## C5H5N (P-1, 44 atoms per cell, 123 K, diffraction)
Measured results
unit-cell volume: 415.2 Å³

## Cs2NaTbCl6 (Fm-3m, Z = 4, powder X-ray diffraction)
Measured results
unit-cell volume: 1247 Å³